Calculated properties

gallium phosphide (GaP), (001)-plane biaxial strain: -2.4% | GW (G0W0@PBE) | theoretical E_g (direct) 2.916 eV [measured: unstrained GaP (F-43m): smallest direct gap = 2.9 eV]
aluminum nitride (AlN), (0001)-plane biaxial strain: +0.75% | GW (G0W0@PBE) | theoretical E_g (direct) 5.329 eV [measured: unstrained AlN (hexagonal, P63mc): band gap = 6.0 eV]
indium oxide (In2O3), film, in (0001) orientation,, around 10 Å in thickness | PBE0@PBE | theoretical E_g (direct) 3.397 eV
cubic BAs (F-43m), -1.2% biaxial strain in the (001) plane | PBE0@PBE | theoretical E_g (direct) 4.652 eV [measured: unstrained BAs (zinc blende, F-43m): smallest direct gap = 4.12 eV (300 K, spectroscopic ellipsometry)]
InGaN2 (R3m) | PBE+SOC | theoretical E_g (direct) 0.237 eV [measured: In0.5Ga0.5N (alloy, wurtzite, P63mc): band gap = 1.75 eV (film, 295 K, optical absorption)]
ordered Mg0.5Cd0.5S (P3m1, No. 156), +3% [0001] uniaxial strain | PBE+D3(BJ) | theoretical E_g (direct) 1.886 eV
PbSb2Te4, 2D slab | LAK | theoretical E_g (direct) 1.228 eV
rock-salt NaI, at 1 GPa | DFT-r2SCAN | theoretical E_g (direct) 4.691 eV [measured: NaI (Fm-3m) at ambient pressure: band gap = 5.8 eV]
indium phosphide (InP), film, in (110) orientation,, approx. thickness 8 Å, Bi instead of the outermost P | DFT-HSE06 (remark: doubtful: the step to a band edge, which was taken from another method's bands, may not hold here) | theoretical E_g (direct) 0.685 eV
tin sulfide (SnS2), 2D slab, double layer, interlayer rotation 180°, S–S eclipsed across the interface | HSEsol | theoretical E_g (direct) 2.493 eV
GeSi3 (P-4m2), +3.6% biaxial strain in the (110) plane | PBE0 | theoretical E_g (direct) 2.063 eV
Ga2AlAs2Sb (Imm2), +2.25% uniaxial strain along [100], other dimensions held | PBE0@PBE | theoretical E_g (direct) 1.520 eV
Sb3GaSe4Te2 (Cm, No. 8), 2D slab, layer number N = 1 | DFT (LDA) | theoretical E_g (direct) 0.601 eV
Ge2Si3C5 (P3m1), -1.5% biaxial strain in the (0001) plane | HSE06@PBE | theoretical E_g (direct) 4.241 eV
ordered Hf0.25Zr0.75O2 (P-4m2, No. 115), -2.4% biaxial strain parallel to (001), zero out-of-plane strain | DFT-HSE06 | theoretical E_g (direct) 6.005 eV
tungsten sulfide (WS2), 2D slab | DFT-HSE06 | theoretical E_g (direct) 2.434 eV